{"formula": "PdNb2", "sg": "Fmmm, no. 69", "case": "(100) in-plane biaxial strain of +0.5%", "xc": "DFT (LDA)", "electronic DOS in a window of about ±0.2 eV centered on the Fermi energy [states/eV per atom]": 0.696, "Fermi velocity averaged over the Fermi surface [10⁵ m/s]": 5.208, "E_strain [meV per atom]": 0.355, "mean in-plane stress σ_∥ (positive = tensile) [GPa]": 0.864}
{"formula": "BaSr", "sg": "Fd-3m", "case": "(110) surface, 10.1 Å film", "xc": "DFT-PBEsol", "remark": "doubtful", "electronic DOS in a window of about ±0.2 eV centered on the Fermi energy [states/eV per atom]": 1.227}
{"formula": "Au2YbSi2(100) slab", "sg": "I4/mmm, no. 139", "case": "10.6 Å thick film", "xc": "hybrid DFT (HSE06)", "remark": "doubtful", "electronic DOS in a window of about ±0.2 eV centered on the Fermi energy [states/eV per atom]": 0.337}
{"formula": "Mn3V", "sg": "Pm-3m, no. 221", "xc": "EV93", "electronic DOS in a window of about ±0.2 eV centered on the Fermi energy [states/eV per atom]": 1.502, "Fermi velocity averaged over the Fermi surface [10⁵ m/s]": 3.480}
{"formula": "C15 Co2Nb", "experiment": "Young's modulus = 290 GPa (nanoindentation)", "xc": "DFT (r2SCAN)", "electronic DOS in a window of about ±0.2 eV centered on the Fermi energy [states/eV per atom]": 1.475, "Hill shear modulus [GPa]": 129.2, "E_Hill [GPa]": 331.7, "stiffness matrix element C11 [GPa]": 401.0, "stiffness matrix element C12 [GPa]": 182.5, "stiffness matrix element C44 [GPa]": 144.6}
{"formula": "AlZnHf4C2", "sg": "P-6m2, no. 187", "xc": "SCAN+rVV10", "electronic DOS in a window of about ±0.2 eV centered on the Fermi energy [states/eV per atom]": 0.504}
{"formula": "Ge3S5Te", "sg": "P3m1, no. 156", "case": "at the lattice parameters of Hf3S5Te", "xc": "optB88-vdW", "electronic DOS in a window of about ±0.2 eV centered on the Fermi energy [states/eV per atom]": 0.265}
{"formula": "Y2Fe4Si3Ge", "sg": "Amm2", "case": "+1.2% biaxial strain in the (001) plane", "xc": "WC", "electronic DOS in a window of about ±0.2 eV centered on the Fermi energy [states/eV per atom]": 0.780}
{"formula": "LaMg2As2", "sg": "P-3m1, no. 164", "xc": "OFR2", "electronic DOS in a window of about ±0.2 eV centered on the Fermi energy [states/eV per atom]": 0.369}
{"formula": "Au2Hf", "sg": "P6/mmm, no. 191", "xc": "HISS", "electronic DOS in a window of about ±0.2 eV centered on the Fermi energy [states/eV per atom]": 0.361, "Fermi velocity averaged over the Fermi surface [10⁵ m/s]": 7.805}
{"formula": "MnFe3", "sg": "R-3m", "xc": "LAK", "electronic DOS in a window of about ±0.2 eV centered on the Fermi energy [states/eV per atom]": 0.634, "Fermi velocity averaged over the Fermi surface [10⁵ m/s]": 4.211, "DOS spin polarization near E_F [%]": -35.63, "largest local spin magnetic moment μ_spin [μB]": 3.136}
{"formula": "Cu2ZnY3", "sg": "P4/mmm, no. 123", "xc": "optB88-vdW", "electronic DOS in a window of about ±0.2 eV centered on the Fermi energy [states/eV per atom]": 0.702}